1. Ba3Sn2VO9 (C2/m): r2SCAN+U electron DOS effective mass 8.4 m₀, effective conduction band density of states (300 K) 6.1e+20 cm^-3, energy offset of the next same-spin conduction band 0.00 eV, mh 8.7 m₀, valence band DOS mass 6.3 m₀, valence band effective density of states Nv at 300 K 4e+20 cm^-3
2. RbMnCl3 (Pm-3m): r2SCAN+U me* 0.86 m₀
3. PtRh3 (Cmmm): r²SCAN ΔEf -0.01 eV/atom
4. RbScAl4CSe6 (F-43m): r2SCAN+rVV10 volume 22.9 Å³/atom
5. Nb2Rh2InSb (I-42d), positive charge carriers (holes): r2SCAN + spin-orbit coupling (remark: The undoped crystal's own electrons and holes change the coefficient by 10 μV/K or more up to 10¹⁸ per cm³ at 600 K and up to 10¹⁹ at 900 K, and the second set's often at heavier doping and lower temperature too. Those values hang on the gap, and on giving electrons and holes the same relaxation time. HSE06 gives these bands a gap of 0.82 eV) maximum S²σ/τ at 300 K for abs(S) ≥ 100 μV/K 5.7 ×10¹⁰ W/(m K² s)
6. (100) Ca2HfO4 surface (Pbam), 11.4 Å film: GGA-PBEsol surface electron affinity χ 3.06 eV
7. ordered MgSe0.2S0.8 (R3m): HSE06+D3 calculated minimum vertical gap between the valence and conduction bands 4.16 eV, calculated Eg^SOC 3.34 eV
8. cinnabar-type CdTe, +1% uniaxial strain along [1-100]: r²SCAN volume 31.6 Å³/atom; vs experiment: unstrained CdTe (F-43m): volume 34.01 Å³/atom (diffraction)
9. Ta3NbAsP3 (Cm): r²SCAN average distance from Nb to its 6 nearest neighbors 2.557 Å, average distance from Ta to its 6 nearest neighbors 2.555 Å
10. WV4 (I4/m): MACE-MPA-0 (machine-learned potential) ΔEf -0.04 eV/atom
11. SrTiF5 (C2/c): r2SCAN+U EFG Vzz (Sr) -5.24 ×10²¹ V/m², quadrupole asymmetry parameter for strontium 0.30, absolute value of the nuclear quadrupole coupling constant of strontium 38.6 MHz, highest ν_NQR(Sr) 6.39 MHz, EFG Vzz (Ti) -3.81 ×10²¹ V/m², quadrupole asymmetry parameter for titanium 0.21
12. rutile RuO2: GGA-PBEsol shear elastic modulus 97 GPa, tensile modulus 262 GPa